Calculated properties

| compound | symmetry | measured | theory | constant-pressure heat capacity C_p at room temperature calculated with r2SCAN+U [J/(mol K)] |
|---|---|---|---|---|
| F₆NiSn | R3̄, rhombohedral | - | r2SCAN+U, quasi-harmonic to first order, at constant pressure, with the electrons' part, if any | 167.2 |
| BaV10O17 | C2/c | - | r2SCAN+U, quasi-harmonic to first order, at constant pressure, with the electrons' part, if any | 529 |
| AlB₂O₆Ti | R3̄, rhombohedral | - | r2SCAN+U, quasi-harmonic to first order, at constant pressure, with the electrons' part, if any | 148 |
| AsNiO₃ | P1, triclinic | - | r2SCAN+U, quasi-harmonic to first order, at constant pressure, with the electrons' part, if any | 93.5 |
| crednerite CuMnO₂ | - | - | r2SCAN+U, quasi-harmonic to first order, at constant pressure, with the electrons' part, if any | 78.4 |
| CrCuO₂ | P6₃/mmc, hexagonal | CrCuO2 (R-3m): heat capacity = 76.52 J/(mol K) (powder, 298.15 K, DSC and drop calorimetry) | r2SCAN+U, quasi-harmonic to first order, at constant pressure, with the electrons' part, if any | 74.8 |
| Mn₂O₆Pb | P3̄1m, trigonal | - | r2SCAN+U, quasi-harmonic to first order, at constant pressure, with the electrons' part, if any | 164.7 |
| NiTiF6 | R-3 | - | r2SCAN+U, quasi-harmonic to first order, at constant pressure, with the electrons' part, if any | 165.6 |
| F₆HfNi | R3̄, rhombohedral | - | r2SCAN+U, quasi-harmonic to first order, at constant pressure, with the electrons' part, if any | 170.4 |
| AlTiSbO6 | P42nm | - | r2SCAN+U, quasi-harmonic to first order, at constant pressure, with the electrons' part, if any | 158.4 |
| double perovskite Ba₂MnO₆W | - | - | r2SCAN+U, quasi-harmonic to first order, at constant pressure, with the electrons' part, if any | 208 |
| TiTaO4 | P-421m | - | r2SCAN+U, quasi-harmonic to first order, at constant pressure, with the electrons' part, if any | 114.0 |